β-dialuminium titanium pentaoxide (Cmcm, #63) (-2.4% uniaxial strain parallel to [010]) was studied in r2SCAN, where its cell parameter a equals 3.623 Å, its lattice parameter b equals 9.123 Å, its lattice parameter c equals 9.696 Å, its calculated density equals 3.769 g cm⁻³, its mean NN distance equals 1.838 Å and its shortest O nearest-neighbour distance equals 1.806 Å. Measurements on Al2TiO5 (pseudobrookite, Cmcm) find a = 3.6 Å (Cmcm setting, single-crystal X-ray diffraction, on the paper's own axes). Measurements on unstrained Al2TiO5 (orthorhombic, Cmcm) find a density of 3.67 g/cm³ (298 K).

Within HSE06, monoclinic Ba2 Hf1 Np1 O6 (C2/m, #12) is found to have a computed smallest direct band-gap energy E<sub>g</sub>,dir of 3.74 eV.

CoRuZnSn (F-43m) was studied in r2SCAN, where its computed fundamental gap including spin–orbit effects equals 0.00 eV.

N<sub>O</sub> in cubic Ca6 Hf1 O8 (Fm-3m, #225) (24e site (0.22, 0, 0)) was studied in r2SCAN with HSE06 band edges, where its number of unpaired electrons per defect of charge +3 equals 0.00, its number of unpaired electrons per defect of charge +2 equals 1, its number of unpaired electrons per defect of charge +1 equals 2, its number of unpaired electrons per defect of charge 0 equals 1 and its number of unpaired electrons per defect of charge -1 equals 0.00.

Within r2SCAN+U, orthorhombic Al1 Mo1 O4 (Cmmm, #65) is found to have an O rms displacement from equilibrium along a, ⟨u_a²⟩^(1/2), at 298 K of 0.068 Å, an rms vibrational amplitude of O in the b direction at 298 K of 0.067 Å and an rms displacement of O along c at 298 K of 0.065 Å.

gallium arsenide/Al<sub>0.0625</sub>Ga<sub>0.9375</sub>As<sub>0.6875</sub>P<sub>0.3125</sub> (substrate: GaAs(001)) was studied in HSE06 + SOC, where its E<sub>c</sub>(second layer) - E<sub>c</sub>(first layer) equals 0.190 eV, its E<sub>v</sub>(first layer) - E<sub>v</sub>(second layer) equals 0.122 eV, its computed E<sub>g</sub>(first layer) equals 1.30 eV and its computed E<sub>g</sub>(second layer) equals 1.62 eV.

tetragonal Ir1 Ni2 Si1 (P4/mmm, #123) was studied in r2SCAN, where its plasma frequency ω<sub>p</sub> equals 3.32 eV, its root-mean-square Fermi velocity equals 3.41 ×10⁵ m/s, its ρλ equals 16.9 ×10⁻¹⁶ Ω m², its lowest Drude plasma frequency equals 3.30 eV, its highest plasma frequency ω<sub>p</sub> in any direction equals 3.34 eV and its resistivity scaling figure of merit ρλ for the best axis equals 16.0 ×10⁻¹⁶ Ω m².

B<sub>Si</sub> (6-fold site) in hexagonal Ba1 O9 Si4 (P-6c2, #188) (substituted fraction x = 1/8) was studied in DD-RSH-CAM (remark: doubtful), where its computed max. energy gap near E<sub>F</sub> equals 5.449 eV.

Within r2SCAN+rVV10 shifted to the HSE06 gap, trigonal ordered GaSe<sub>0.5</sub>S<sub>0.5</sub> (P-3m1, #164) is found to have a long-wavelength refractive index of 2.58, a high-frequency dielectric constant of 6.65, a refractive index n (λ = 589 nm) of 2.76, a birefringence in the long-wavelength limit of 0.050, a birefringence (λ = 589 nm) of 0.016 and a direct absorption edge (α = 1 μm⁻¹) of 2.46 eV. In experiments on GaSe0.5S0.5 (alloy, P63/mmc), the electronic permittivity is 6.21 (single-oscillator fit of optical refractive index).

tetragonal Ag2 Ca1 Si1 Te4 (I-42m, #121) was studied in HSE06 + SOC, where its intrinsic σ/τ along the a axis at 900 K equals 4.8e-05 ×10¹⁸ per Ω m s and its intrinsic σ/τ along c at 900 K equals 4.9e-05 ×10¹⁸ per Ω m s.

Tl2PbNpF8 (I-4m2) was studied in r2SCAN+U, where its main component V<sub>zz</sub> of the EFG tensor at Pb equals -0.74 ×10²¹ V/m², its η of the EFG at Pb equals 0.00, its main component V<sub>zz</sub> of the EFG tensor at F equals 4.34 ×10²¹ V/m² and its η of the EFG at F equals 0.19.

wurtzite beryllium monoxide (P6<sub>3</sub>mc, #186) (+2.4% uniaxial strain parallel to [1-100]) was studied in HSE06, where its computed energy gap equals 9.32 eV. In the lab, unstrained BeO (wurtzite, P63mc) shows a band gap of 10.6 eV.

Within r2SCAN, monoclinic Au1 Co1 Zr3 (C2/m, #12) is found to have a density of states at the Fermi level of 0.97 per eV per atom.

Within r2SCAN, tetragonal B2 Ca2 Rh5 Sc1 (P4/mbm, #127) is found to have a Sc NQCC (absolute value) of 5.09 MHz, a highest ν<sub>NQR</sub>(Sc) of 1.09 MHz, a main component V<sub>zz</sub> of the EFG tensor at B of 0.20 ×10²¹ V/m², a η of the EFG at B of 0.28, a B NQCC (absolute value) of 0.198 MHz and a highest ν<sub>NQR</sub>(B) of 0.100 MHz.

Within MACE-MPA-0+D3(BJ) (machine-learned potential), trigonal Hf1 O6 Pt2 (P-31m, #162) is found to have a softest optical mode frequency at q = 0 (negative if unstable) of 141.5 1/cm.

Within PET-OMAD-S (machine-learned potential), tetragonal ordered KI<sub>0.5</sub>Cl<sub>0.5</sub> (P4/mmm, #123) is found to have a Debye characteristic temperature from elastic data of 164.9 K.

Within LAK, tetragonal Cs1 Ir1 O4 Rb2 (I-4m2, #119) (remark: doubtful: it includes the strain energy of another functional's geometry) is found to have a formation energy per atom of -1.47 eV/atom.

HfTaCAs (P-3m1) was studied in r2SCAN, where its total DOS at the Fermi energy calculated with SOC equals 0.14 per eV per atom.

Within r2SCAN, K3ReF8 (P63mc) is found to have an E_above_hull of 13 meV/atom, a cohesive energy per atom of 4.21 eV/atom, a calculated density of 4.10 g cm⁻³ and a formation energy with SOC of -2.779 eV/atom.

TiRh2Cu (P4/mmm) was studied in r2SCAN, where its elastic constant C<sub>11</sub> equals 311 GPa, its elastic constant C<sub>12</sub> equals 157 GPa, its elastic constant C<sub>13</sub> equals 191 GPa, its elastic constant C<sub>33</sub> equals 284 GPa, its elastic constant C<sub>44</sub> equals 118 GPa and its elastic constant C<sub>66</sub> equals 116 GPa.

monoclinic Bi1 Mg1 O5 P1 (P2<sub>1</sub>/c, #14) was studied in r2SCAN, where its bismuth phonon band centre equals 109 1/cm, its magnesium phonon band centre equals 316 1/cm, its phosphorus phonon band centre equals 638 1/cm and its oxygen phonon band centre equals 483 1/cm.

A sheet of SbSeCl (R-3m) (2 layers) was studied in rVV10, where its cleavage energy equals 0.37 J m-2.

monoclinic In3 S6 Y1 (P2<sub>1</sub>/m, #11) (calculated at 300 K) was studied in r2SCAN, where its third-order anharmonic force in classically sampled thermal configurations as a percent of the harmonic force equals 19, its % of heat-carrying phonon scattering from 4ph processes equals 8 and its tunnelling contribution as a percentage of thermal conductivity equals 18.

tetragonal Ga1 Mg1 Pt2 (I4/mmm, #139) was studied in MS2 (remark: doubtful: it includes the strain energy of another functional's geometry), where its formation energy per atom equals -0.76 eV/atom.